Calculations on Mg1 Ni2 O4 [I41/amd, tetragonal] with r2SCAN+U yield a density of 4.90 g/cm³ and an energy above competing phases of 37 meV/atom. Calculations on B1 F6 In1 Sr1 [P1, triclinic] with r2SCAN+rVV10 yield a mean electron effective mass of 1.10 m_e. Calculations on Hf3 P4 Ta1 [P3m1, trigonal] with r2SCAN+rVV10 yield a formation energy of -1.27 eV/atom. Calculations on ruthenium metal [Pm-3n, cubic] with HSE12 yield a volume of 13.6 Å³/atom. Experimentally, Ru (P63/mmc) has a volume of 13.57 Å³/atom (diffraction). Calculations on Au3 Ca2 Ga2 [C2/m, monoclinic] with r2SCAN meta-GGA yield a formation energy of -0.63 eV/atom. Calculations on the (211) surface of cubic potassium hexachlorotellurate [Fm-3m, cubic] (KCl (out of K2TeCl2) termination above a half-occupied layer of Cl and K2TeCl2, from the bulk band edges) with HSE06 hybrid DFT yield a surface electron affinity of 3.51 eV. With r2SCAN meta-GGA, we obtain for the (102) surface of BaCuSF [P4/nmm] (ending in CuF over Ba) a computed gap at face of 1.67 eV. With r2SCAN+rVV10, we obtain for the (221) surface of ZnAl2Si [P4/mmm] a work function of 4.32 eV. Calculations on the (001) surface of Ca2VN3 [C2/c] with r2SCAN meta-GGA yield a surface energy of 1.20 J/m2. With r2SCAN+rVV10, we obtain for K4 Mn1 S12 U3 [Im-3m, cubic] a sizes of spin moments (with spin-orbit coupling, Mn) of 4.25 μB, a sizes of spin moments (with spin-orbit coupling, U) of 0.17 μB and a net spin moment (with spin-orbit coupling) of 4.96 μB per formula unit. With r2SCAN+rVV10, we obtain for ordered Cs0.2K0.8Br [Immm, orthorhombic] an energy above hull of 24 meV/atom, a cohesive energy of 3.16 eV/atom and a density of 3.05 g/cm³. With HSE06 fit to orders, Monte Carlo, we obtain for Mg2 O3 V1 [Pmma, orthorhombic] (transition: Néel) (remark: from a model that lacks a coupling along its rows) a Néel temperature by the fit to orders in HSE06 of 175 K. With r2SCAN+rVV10, we obtain for As2 Se1 Te2 [R-3m, rhombohedral] a density of 6.03 g/cm³, an energy above competing phases of 2 meV/atom and a cohesive energy of 2.82 eV/atom. Calculations on Au3 Se1 Ta1 Te3 [R3m, rhombohedral] with r2SCAN+D3(BJ) yield a computed smallest direct gap of 1.529 eV. With DFT (PBEsol), we obtain for Cr2 Cu2 S5 Sr2 Te1 [Pm, monoclinic] a shear modulus (Hill average) of 32.89 GPa, a Young's modulus (Hill average) of 83.92 GPa, a largest spin moment on one atom of 2.818 μB, a Poisson's ratio (Hill average) of 0.276, a longitudinal speed of sound in a polycrystal of 4.672 km/s and a transverse speed of sound in a polycrystal of 2.599 km/s. Calculations on Cl6 Mn1 Pb1 Tl1 [P1, triclinic] with r2SCAN+U+rVV10 yield a sizes of spin moments (with spin-orbit coupling, Mn) of 3.75 μB and a net spin moment (with spin-orbit coupling) of 4.00 μB per formula unit. With r2SCAN+U, we obtain for Bi2 Ni1 O6 Ti1 [P21/c, monoclinic] an electrons per atom (filled shells, Ti 3d) of 1.9, a band centre from the valence band top (filled shells, Ti 3d) of -3.66 eV, an electrons per atom (filled shells, O 2p) of 5.0 and a band centre from the valence band top (filled shells, O 2p) of -2.96 eV. Calculations on C4H6N6O [Cc, monoclinic] with r2SCAN+rVV10 yield a nearest neighbours (H–O) of 0.98 Å, a nearest neighbours (H–N) of 1.05 Å, a nearest neighbours (C–H) of 1.08 Å and a nearest neighbours (C–N) of 1.31 Å. Calculations on a dilute Pt solute in L12 MnNi3 with r2SCAN meta-GGA (remark: it replaces Ni; with a chemical potential of -0.11 eV for the replaced atom) yield a heat of solution from its element of -0.57 eV. With r2SCAN meta-GGA, we obtain for Ce2 F4 Se2 Sr1 [I4/mmm, tetragonal] a distance to the next valence band of its spin of 1.05 eV. Calculations on Ba2 Hg3 Sn1 [Cm, monoclinic] with r2SCAN meta-GGA yield an absorption of a small sphere in water (400 to 700 nm) of 18 μm²/μm³ and an absorption of a small sphere in water (700 to 1350 nm) of 4.3 μm²/μm³. With HSE06 hybrid DFT, we obtain for arsenic selenide [P-1, triclinic] a computed least direct gap of 2.21 eV and a computed band gap with spin-orbit coupling of 1.88 eV. Experiment gives As2Se3 (amorphous) an optical gap of 1.76 eV (300 K, liquid quenched). Experiment gives As2Se3 (phase not stated) a smallest direct gap of 2.0 eV (single crystal, 300 K, optical absorption). Calculations on non-crystalline GeAsS (atomic ratio Ge:As:S = 19:49:32) with r2SCAN+rVV10 (remark: a learned potential made the glass; this method failed its lab check; its conductivities tend to be low) yield a Allen-Feldman thermal conductivity (100 K) of 0.153 W/(m K), a Allen-Feldman thermal conductivity (150 K) of 0.166 W/(m K), a Allen-Feldman thermal conductivity (200 K) of 0.172 W/(m K), a Allen-Feldman thermal conductivity (250 K) of 0.176 W/(m K), a Allen-Feldman thermal conductivity (400 K) of 0.180 W/(m K) and a Allen-Feldman thermal conductivity (500 K) of 0.181 W/(m K). Calculations on Tb6OsI10 [P-1] with r2SCAN+rVV10 yield a mean Bader charge (Tb) of 1.62 e, a mean Bader charge (Os) of -2.82 e and a mean Bader charge (I) of -0.69 e. With r2SCAN+rVV10 with HSE06 band edges, we obtain for the hexagonal NaO(10-10)/cubic CaF2(110) heterointerface a valence offset (film less substrate) of 4.54 eV and a conduction offset (film less substrate) of -0.97 eV. Calculations on Au1 Ca1 Sb1 [P63mc, hexagonal] with r2SCAN with spin–orbit coupling (remark: The undoped crystal's own electrons and holes change the coefficient by 10 μV/K or more up to 10²⁰ per cm³ at 300 K, up to 10²⁰ at 600 K and up to 10²⁰ at 900 K, and the second set's often at heavier doping and lower temperature too. Those values, of which some even have their sign reversed, hang on the overlap, and on giving electrons and holes the same relaxation time. r2SCAN can close a real gap) yield a undoped Seebeck coefficient (300 K) of 12 μV/K, a undoped Seebeck coefficient (600 K) of -13 μV/K and a undoped Seebeck coefficient (900 K) of -23 μV/K. Calculations on Ba2 Ge1 Se5 Y1 [Cmc21, orthorhombic] with HSE06 hybrid DFT yield a computed band gap of 0.00 eV. With HSE06 hybrid DFT, we obtain for a neutral W-on-Sn antisite (next to 5 S and 1 Se) in WSn3S5Se3 [Cm] (24-atom cell, from the pure elements) (remark: doubtful: it includes the strain energy of another functional's geometry) a formation energy of -0.94 eV. Calculations on Ag1 Sn1 Tm1 [P63mc, hexagonal] with r2SCAN with spin–orbit coupling (remark: The undoped crystal's own electrons and holes change the coefficient by 10 μV/K or more up to 10²⁰ per cm³ at 300 K, up to 10²¹ at 600 K and up to 10²¹ at 900 K, and the second set's often at heavier doping and lower temperature too. Those values, of which some even have their sign reversed, hang on the overlap, and on giving electrons and holes the same relaxation time. r2SCAN can close a real gap. In the DFT code and without spin-orbit coupling, HSE06 gives these bands no gap) yield a undoped conductivity over relaxation time (a, 300 K) of 110 ×10¹⁸ per Ω m s, a undoped conductivity over relaxation time (a, 600 K) of 110 ×10¹⁸ per Ω m s, a undoped conductivity over relaxation time (a, 900 K) of 110 ×10¹⁸ per Ω m s, a undoped conductivity over relaxation time (c, 300 K) of 41 ×10¹⁸ per Ω m s, a undoped conductivity over relaxation time (c, 600 K) of 42 ×10¹⁸ per Ω m s and a undoped conductivity over relaxation time (c, 900 K) of 44 ×10¹⁸ per Ω m s. Calculations on Sc3Al2B3O12 [Ia-3d] with r2SCAN meta-GGA yield a density of 4.08 g/cm³ and a cohesive energy of 6.83 eV/atom. With DFT (PBEsol), we obtain for Hf2 Lu1 Mg1 N4 [Imma, orthorhombic] a formation energy of -1.75 eV/atom. Calculations on manganese monoxide [Cmc21, orthorhombic] with HSE12s (remark: doubtful: it relaxed to a cell whose proportions differ from the given one's by over 8%) yield a largest spin moment on one atom of 4.302 μB. In experiments on MnO (Fm-3m), the ordered moment is 5 μB (for Mn, neutron diffraction).